monoclinic NbMnBr6 [C2], u: 4.0, double counting: following, kelvin: 600 by PBEsol+DMFT at 600 K with U = 4 eV, paramagnetic => calculated paramagnetic-phase band gap from dynamical mean-field theory 0.0 eV, max. long-lived local moment mz (DMFT, PM phase) 4.8 Bohr magnetons, largest unscreened (instantaneous) local moment along one axis within DMFT 4.80 Bohr magnetons
alpha-MnTe [P6_3/mmc], double counting: following, kelvin: 600 by PBEsol+DMFT at 600 K, paramagnetic => calculated paramagnetic-phase band gap from dynamical mean-field theory 1.4 eV, max. long-lived local moment mz (DMFT, PM phase) 4.7 Bohr magnetons, largest unscreened (instantaneous) local moment along one axis within DMFT 4.76 Bohr magnetons [experiment: MnTe (P63/mmc): band gap = 1.27 eV]
cubic RhFeTi2 [Fm-3m], double counting: fixed, kelvin: 600 by PBEsol+DMFT at 600 K with a fixed double counting, paramagnetic => calculated paramagnetic-phase band gap from dynamical mean-field theory 0.0 eV, DMFT mass enhancement 1/Z 1.5, coefficient of the T-linear electronic heat capacity per formula unit in DMFT 15.7 mJ/(mol K²), max. long-lived local moment mz (DMFT, PM phase) 0.6 Bohr magnetons, largest unscreened (instantaneous) local moment along one axis within DMFT 1.82 Bohr magnetons
cubic TcSrO3, double counting: following, kelvin: 600 by PBEsol+DMFT at 600 K, paramagnetic => calculated paramagnetic-phase band gap from dynamical mean-field theory 0.7 eV, max. long-lived local moment mz (DMFT, PM phase) 2.5 Bohr magnetons, largest unscreened (instantaneous) local moment along one axis within DMFT 2.72 Bohr magnetons
tetragonal MnLaSi [P4/nmm], double counting: fixed, kelvin: 600 by PBEsol+DMFT at 600 K with a fixed double counting, paramagnetic => calculated paramagnetic-phase band gap from dynamical mean-field theory 0.0 eV, max. long-lived local moment mz (DMFT, PM phase) 3.2 Bohr magnetons, largest unscreened (instantaneous) local moment along one axis within DMFT 3.44 Bohr magnetons
tetragonal Co4BaSe4 [I4/m], double counting: fixed, kelvin: 600 by PBEsol+DMFT at 600 K with a fixed double counting, paramagnetic => calculated paramagnetic-phase band gap from dynamical mean-field theory 0.0 eV, DMFT mass enhancement 1/Z 2.2, coefficient of the T-linear electronic heat capacity per formula unit in DMFT 56.0 mJ/(mol K²), max. long-lived local moment mz (DMFT, PM phase) 0.8 Bohr magnetons, largest unscreened (instantaneous) local moment along one axis within DMFT 1.65 Bohr magnetons
monoclinic MnNi4Li3O8 [C2/m], double counting: following, kelvin: 600 by PBEsol+DMFT at 600 K, paramagnetic => calculated paramagnetic-phase band gap from dynamical mean-field theory 0.0 eV, max. long-lived local moment mz (DMFT, PM phase) 2.9 Bohr magnetons, largest unscreened (instantaneous) local moment along one axis within DMFT 3.08 Bohr magnetons
tetragonal Co2Mn2N [P4/mmm], double counting: fixed, kelvin: 600 by PBEsol+DMFT at 600 K with a fixed double counting, paramagnetic => calculated paramagnetic-phase band gap from dynamical mean-field theory 0.0 eV, max. long-lived local moment mz (DMFT, PM phase) 3.3 Bohr magnetons, largest unscreened (instantaneous) local moment along one axis within DMFT 3.53 Bohr magnetons
YCrFeSi2 [I-4m2], double counting: fixed, kelvin: 600 by PBEsol+DMFT at 600 K with a fixed double counting, paramagnetic => calculated paramagnetic-phase band gap from dynamical mean-field theory 0.0 eV, long-lived local magnetic moment (DMFT) 2.1 Bohr magnetons, DMFT instantaneous local magnetic moment 2.80 Bohr magnetons
cubic Rh3RuFe4 [Im-3m], double counting: fixed, kelvin: 600 by PBEsol+DMFT at 600 K with a fixed double counting, paramagnetic => calculated paramagnetic-phase band gap from dynamical mean-field theory 0.0 eV, max. long-lived local moment mz (DMFT, PM phase) 2.7 Bohr magnetons, largest unscreened (instantaneous) local moment along one axis within DMFT 2.92 Bohr magnetons
C14 Laves phase Fe2Ti, double counting: fixed, kelvin: 600 by PBEsol+DMFT at 600 K with a fixed double counting, paramagnetic => calculated paramagnetic-phase band gap from dynamical mean-field theory 0.0 eV, DMFT mass enhancement 1/Z 1.9, coefficient of the T-linear electronic heat capacity per formula unit in DMFT 27.6 mJ/(mol K²), max. long-lived local moment mz (DMFT, PM phase) 0.8 Bohr magnetons, largest unscreened (instantaneous) local moment along one axis within DMFT 1.98 Bohr magnetons
tetragonal Ti2SrO2F4 [I4/mmm], double counting: following, kelvin: 600 by PBEsol+DMFT at 600 K, paramagnetic => calculated paramagnetic-phase band gap from dynamical mean-field theory 0.0 eV, DMFT mass enhancement 1/Z 1.8, coefficient of the T-linear electronic heat capacity per formula unit in DMFT 14.7 mJ/(mol K²), max. long-lived local moment mz (DMFT, PM phase) 0.3 Bohr magnetons, largest unscreened (instantaneous) local moment along one axis within DMFT 1.30 Bohr magnetons